First-principles data

With r2SCAN+rVV10, we obtain for Ba4SnS5 [I4, tetragonal] a pressure coefficient of the band gap dE_g/dP of -99.9 meV/GPa, a calculated band gap volume deformation potential of 4.32 eV, a calculated V(∂E_g^dir/∂V) of 2.97 eV and a bulk modulus of elasticity of 43.2 GPa.
Calculations on Cs2LiLuCl6 [Fm-3m, cubic] with r2SCAN+rVV10 yield a pressure coefficient of the band gap dE_g/dP of -38.5 meV/GPa, a calculated band gap volume deformation potential of 1.04 eV, a calculated V(∂E_g^dir/∂V) of 1.04 eV and a bulk modulus of elasticity of 27.0 GPa.
With r2SCAN+U, we obtain for Bi2MgMnO6 [R3, rhombohedral] a pressure coefficient of the band gap dE_g/dP of 27.1 meV/GPa, a calculated band gap volume deformation potential of -3.00 eV, a calculated V(∂E_g^dir/∂V) of -2.61 eV, a normalized volume derivative of the magnetic moment, (V/M)(dM/dV) of 0.37 and a bulk modulus of elasticity of 111 GPa.
With r²SCAN, we obtain for CsVOF4 [Pnma] a pressure coefficient of the band gap dE_g/dP of -2.9 meV/GPa, a calculated band gap volume deformation potential of 0.06 eV, a calculated V(∂E_g^dir/∂V) of 0.37 eV and a bulk modulus of elasticity of 19.5 GPa.
With r²SCAN, we obtain for monoclinic indium vanadate [C2/m, monoclinic] a pressure coefficient of the band gap dE_g/dP of 9.1 meV/GPa, a calculated band gap volume deformation potential of -1.19 eV, a calculated V(∂E_g^dir/∂V) of -2.33 eV and a bulk modulus of elasticity of 132 GPa. In experiments on InVO4 (Cmcm), the bulk modulus is 69 GPa (powder, synchrotron X-ray diffraction in a diamond-anvil cell). In experiments on InVO4 (phase II), the pressure slope of the gap is 13.5 meV/GPa (optical absorption).
With r²SCAN, we obtain for Ba2LaIrO6 [P42/m, tetragonal] a pressure coefficient of the band gap dE_g/dP of -2.3 meV/GPa, a calculated band gap volume deformation potential of 0.31 eV, a calculated V(∂E_g^dir/∂V) of 0.68 eV, a normalized volume derivative of the magnetic moment, (V/M)(dM/dV) of 0.18 and a bulk modulus of elasticity of 132 GPa.
Calculations on Sr2SnSe4 [P21/m, monoclinic] with r2SCAN+rVV10 yield a pressure coefficient of the band gap dE_g/dP of -23.1 meV/GPa, a calculated band gap volume deformation potential of 0.75 eV, a calculated V(∂E_g^dir/∂V) of 0.75 eV and a bulk modulus of elasticity of 32.3 GPa.
With r2SCAN+rVV10, we obtain for BSeF [R3m, rhombohedral] a pressure coefficient of the band gap dE_g/dP of 6.4 meV/GPa, a calculated band gap volume deformation potential of -0.15 eV, a calculated V(∂E_g^dir/∂V) of -1.66 eV and a bulk modulus of elasticity of 23.7 GPa.
Calculations on C30H46 [P-1, triclinic] with r2SCAN+rVV10 yield a pressure coefficient of the band gap dE_g/dP of -62.7 meV/GPa, a calculated band gap volume deformation potential of 0.71 eV, a calculated V(∂E_g^dir/∂V) of 0.55 eV and a bulk modulus of elasticity of 11.3 GPa.
With r²SCAN, we obtain for copper cobalt tin sulfide [I-42m, tetragonal] a pressure coefficient of the band gap dE_g/dP of -0.5 meV/GPa, a calculated band gap volume deformation potential of 0.04 eV, a normalized volume derivative of the magnetic moment, (V/M)(dM/dV) of 0.23 and a bulk modulus of elasticity of 77.8 GPa.
With r2SCAN+U, we obtain for Ca2NiRhO6 [C2/m] a pressure coefficient of the band gap dE_g/dP of -4.0 meV/GPa, a calculated band gap volume deformation potential of 0.59 eV, a normalized volume derivative of the magnetic moment, (V/M)(dM/dV) of 0.48 and a bulk modulus of elasticity of 148 GPa.
With r²SCAN, we obtain for La2YInO6 [P21/c, monoclinic] a pressure coefficient of the band gap dE_g/dP of 46.1 meV/GPa, a calculated band gap volume deformation potential of -6.93 eV and a bulk modulus of elasticity of 150 GPa.
With r²SCAN, we obtain for Dion–Jacobson layered perovskite CsBiNb2O7 a pressure coefficient of the band gap dE_g/dP of -13.0 meV/GPa, a calculated band gap volume deformation potential of 0.80 eV, a calculated V(∂E_g^dir/∂V) of -1.02 eV and a bulk modulus of elasticity of 61.3 GPa.
With r2SCAN+U, we obtain for NaCeP2O7 [Pnma, orthorhombic] a pressure coefficient of the band gap dE_g/dP of -3.7 meV/GPa, a calculated band gap volume deformation potential of 0.26 eV, a calculated V(∂E_g^dir/∂V) of 0.21 eV, a normalized volume derivative of the magnetic moment, (V/M)(dM/dV) of 0.02 and a bulk modulus of elasticity of 71.4 GPa.
With r2SCAN+rVV10, we obtain for C4H16Cl2CuN4O8 [P-1] a pressure coefficient of the band gap dE_g/dP of 1.8 meV/GPa, a calculated band gap volume deformation potential of -0.03 eV, a calculated V(∂E_g^dir/∂V) of 1.15 eV and a bulk modulus of elasticity of 16.8 GPa.
Calculations on Fe17O18 [P-1, triclinic] with r2SCAN+U yield a pressure coefficient of the band gap dE_g/dP of -8.8 meV/GPa, a calculated band gap volume deformation potential of 1.46 eV, a normalized volume derivative of the magnetic moment, (V/M)(dM/dV) of 0.11 and a bulk modulus of elasticity of 165 GPa.
Calculations on AgInSnSe4 [I-4] with r2SCAN+rVV10 yield a pressure coefficient of the band gap dE_g/dP of -24.4 meV/GPa, a calculated band gap volume deformation potential of 0.80 eV, a calculated V(∂E_g^dir/∂V) of 0.80 eV and a bulk modulus of elasticity of 32.9 GPa.
Calculations on PdGeSe3 [C2/m, monoclinic] with r2SCAN+rVV10 yield a pressure coefficient of the band gap dE_g/dP of -148 meV/GPa, a calculated band gap volume deformation potential of 3.31 eV, a calculated V(∂E_g^dir/∂V) of 2.93 eV and a bulk modulus of elasticity of 22.4 GPa.
With r2SCAN+rVV10, we obtain for C4H2O4Pb [P21/c] a pressure coefficient of the band gap dE_g/dP of -26.8 meV/GPa, a calculated band gap volume deformation potential of 0.57 eV, a calculated V(∂E_g^dir/∂V) of 0.57 eV and a bulk modulus of elasticity of 21.1 GPa.
With r²SCAN, we obtain for silver copper sulfide [Pnma, orthorhombic] a pressure coefficient of the band gap dE_g/dP of 32.7 meV/GPa, a calculated band gap volume deformation potential of -1.34 eV, a calculated V(∂E_g^dir/∂V) of -1.34 eV and a bulk modulus of elasticity of 40.9 GPa.
With r2SCAN+rVV10, we obtain for SiAsS [P-1, triclinic] a pressure coefficient of the band gap dE_g/dP of 8.0 meV/GPa, a calculated band gap volume deformation potential of -0.15 eV, a calculated V(∂E_g^dir/∂V) of 0.99 eV and a bulk modulus of elasticity of 18.5 GPa.
Calculations on C10H8CdN2O2S2 [P21/c, monoclinic] with r2SCAN+rVV10 yield a pressure coefficient of the band gap dE_g/dP of -148 meV/GPa, a calculated band gap volume deformation potential of 2.46 eV, a calculated V(∂E_g^dir/∂V) of 1.03 eV and a bulk modulus of elasticity of 16.7 GPa.
With r²SCAN, we obtain for MgMo3S4 [P-1, triclinic] a pressure coefficient of the band gap dE_g/dP of -11.5 meV/GPa, a calculated band gap volume deformation potential of 1.05 eV, a calculated V(∂E_g^dir/∂V) of 0.26 eV and a bulk modulus of elasticity of 91.5 GPa.
With r2SCAN+rVV10, we obtain for C26H22N2O10S2 [P-1, triclinic] a pressure coefficient of the band gap dE_g/dP of -16.9 meV/GPa, a calculated band gap volume deformation potential of 0.27 eV, a calculated V(∂E_g^dir/∂V) of 0.09 eV and a bulk modulus of elasticity of 15.8 GPa.